Simulation summary

r2SCAN meta-GGA gives CaLaAgAu (space group F4̄3m) a mean Bader charge (Ca) of 1.36 e, a mean Bader charge (La) of 1.42 e, a mean Bader charge (Ag) of -1.14 e and a mean Bader charge (Au) of -1.63 e.
r2SCAN meta-GGA gives ZrTi₂Al₂ (space group P4/mbm) a quadrupole coupling size (Ti) of 28.2 MHz, a highest NQR line (Ti) of 6.02 MHz, a field gradient Vzz (Al) of 2.30 ×10²¹ V/m², a field gradient's asymmetry (Al) of 0.09, a quadrupole coupling size (Al) of 8.14 MHz and a highest NQR line (Al) of 2.44 MHz.
r2SCAN+rVV10 gives Ba6N3IBr2 (space group P-3m1) a mean Bader charge (Ba) of 1.34 e, a mean Bader charge (N) of -1.86 e, a mean Bader charge (I) of -0.79 e and a mean Bader charge (Br) of -0.82 e.
r2SCAN shifted to the HSE06 gap predicts that CaCuSF (space group P4/nmm) has a refractive index at 589 nm (across c) of 2.41 and a refractive index at 589 nm (along c) of 2.29.
HSE06 hybrid DFT gives HfNb₂O₇ (space group C2/c) an energy of formation of -3.00 eV/atom.
r2SCAN+rVV10 gives GaSF (space group Pnnm) an electron mass (along c) of 0.25 m_e, an electron mass (along a) of 0.44 m_e and an electron mass (along b) of 0.49 m_e.
r2SCAN meta-GGA predicts that Mg₃IrPd₂In₃ (space group P6̄2m) has an interband ε2 (0.5 eV) of 64, an interband ε2 (0.75 eV) of 45, an interband ε2 (1 eV) of 36, an interband ε2 (1.25 eV) of 24, an interband ε2 (1.5 eV) of 25 and an interband ε2 (2 eV) of 13.
PET-OMat-S (machine-learned potential) predicts that Sc₄AgHg₂In (space group R3̄m) has a lowest optical phonon at the zone centre (negative if imaginary) of 52.17 cm⁻¹.
r2SCAN meta-GGA predicts that HgBeS₂ (space group P4̄m2) has a mean electron mass of 0.21 m_e.
r2SCAN + SOC gives C₇H₉BrClNO₄ (space group P1̄) a valence spin splitting of 0.00 meV, a valence spin splitting coefficient α of 0.00 eV Å, a conduction spin splitting of 0.00 meV and a conduction spin splitting coefficient α of 0.00 eV Å.
r2SCAN meta-GGA predicts that AuSbTeO₆ (space group P3̄1c) has a field gradient Vzz (O) of -11.5 ×10²¹ V/m², a field gradient's asymmetry (O) of 0.79, a quadrupole coupling size (O) of 7.14 MHz and a highest NQR line (O) of 1.96 MHz.
r2SCAN meta-GGA predicts that Ta₂Fe₃Ga (space group P6₃/mmc) has a calculated band gap with spin-orbit coupling of 0.00 eV.
DFT (PBEsol) gives Bi2Ga4O9 (space group Pbam) a volume of 13.0 Å³/atom. As measured, it has a volume of 12.95 Å³/atom (300 K, diffraction).
r2SCAN meta-GGA predicts that NbMoPd₄ (space group Pmmm) (remark: metallic, and in good metals electrons carry most of the heat) has a bulk over shear modulus of 2.42, a longitudinal sound speed of 5.59 km/s, a transverse sound speed of 2.89 km/s, a mean sound speed of 3.23 km/s, a Debye temperature of 389 K and a minimum lattice thermal conductivity of 1.0 W/(m K).
r2SCAN + SOC gives Ba₇Bi₄O (space group C2/m) (remark: The undoped crystal's own electrons and holes change the coefficient by 10 μV/K or more up to 10¹⁸ per cm³ at 600 K and up to 10¹⁹ at 900 K, and the second set's often at heavier doping and lower temperature too. Those values, of which some even have their sign reversed, hang on the gap, and on giving electrons and holes the same relaxation time. r2SCAN usually makes a gap too narrow. HSE06 gives these bands a gap of 1.09 eV) a undoped Seebeck coefficient with scattering by density of states (600 K) of -663 μV/K and a undoped Seebeck coefficient with scattering by density of states (900 K) of -474 μV/K.
DFT-LDA predicts that NiAl3 (space group C2/m) (+2% uniaxial strain along [100]) has a lowest optical phonon at the zone centre (negative if imaginary) of 87.38 cm⁻¹.
r2SCAN+rVV10 gives the 121Sb Mössbauer spectrum of BaGaSbF (space group P4/nmm) an isomer shift against InSb (Sb) of 0.12 mm/s, a quadrupole coupling (Sb) of 6.84 mm/s, a field gradient Vzz (Sb) of -15.6 ×10²¹ V/m² and a field gradient's asymmetry (Sb) of 0.00.
r2SCAN with HSE06 band edges predicts that C on Ge's site in GeSi7 (space group P-43m) (in the growth that favours it most) has a formation energy with Fermi level at valence band top (charge 0) of 2.04 eV.
HSE06 hybrid DFT gives Ca₂RhNbO₆ (010) (space group P2₁/c) (terminated by 2 O over Ca, from the bulk band edges) a surface electron affinity of 3.58 eV.
r2SCAN+rVV10 gives K₃P₁₁ (space group Pbcn) a mean Bader basin volume (K) of 22.5 Å³ and a mean Bader basin volume (P) of 27.4 Å³.
r2SCAN meta-GGA predicts that Ba₈IrPtAu₂ (001) (space group P2/m) (terminated by a half-occupied layer of Au over 2 Ba) has a surface energy of 0.46 J/m2.
r2SCAN meta-GGA gives CrPdAu₂ (space group Fm3̄m) a sizes of spin moments (with spin-orbit coupling, Cr) of 3.71 μB.
optB88-vdW gives Ti₂Mo₂Se₅Te₃ (space group P3m1) (remark: doubtful: it includes the strain energy of another functional's geometry) an energy of formation of -0.66 eV/atom.
r2SCAN + SOC gives CuZn(SeO₃)₂ (space group P2₁/c) an orbital moments (spins along [0.38 0 1], Cu) of 0.035 μB and an orbital moments (spins along b, Cu) of 0.035 μB.
r2SCAN meta-GGA gives ZnNbO₃F (space group C2/m) (at 600 K) a lattice thermal conductivity within one 100 nm grain (a) of 1.7 W/(m K), a lattice thermal conductivity within one 100 nm grain (b) of 3.0 W/(m K) and a lattice thermal conductivity within one 100 nm grain (c) of 2.7 W/(m K).
r2SCAN meta-GGA gives La₆CoIrAu₂ (space group P2₁/c) a volume of 30.0 Å³/atom.
r2SCAN meta-GGA predicts that HoCo₂Si₂ (105) (space group I4/mmm) (no spin) has a work function of 3.93 eV.
r2SCAN meta-GGA predicts that La2MoMnSi2C (space group Cm) has a shear modulus of 44.5 GPa, a Young's modulus of 111 GPa, a Poisson ratio of 0.24, a density of 5.97 g/cm³, a hydrostatic bulk modulus of 64.8 GPa and a universal anisotropy index of 2.4.
r2SCAN+rVV10 gives CrP₂Se₆ (space group R3) a bulk modulus of 23 GPa.
r2SCAN meta-GGA gives Cu₃Au₁₂Zn (space group P4/mmm) a field gradient Vzz (Zn) of -0.10 ×10²¹ V/m², a field gradient's asymmetry (Zn) of 0.00, a quadrupole coupling size (Zn) of 0.305 MHz and a highest NQR line (Zn) of 0.092 MHz.
r2SCAN+rVV10 gives C45H27EuO6 (space group P1) a states at the Fermi level of 0.13 per eV per atom.
r2SCAN meta-GGA predicts that Lu3BiO3 (space group C2/m) has a mean phonon frequency of 231 cm-1, a Debye temperature of the mean phonon frequency of 442 K, a widest phonon gap of 27 cm-1, a zero point energy of 42.9 meV/atom and an isochoric specific heat at 298 K of 0.195 J/(g K).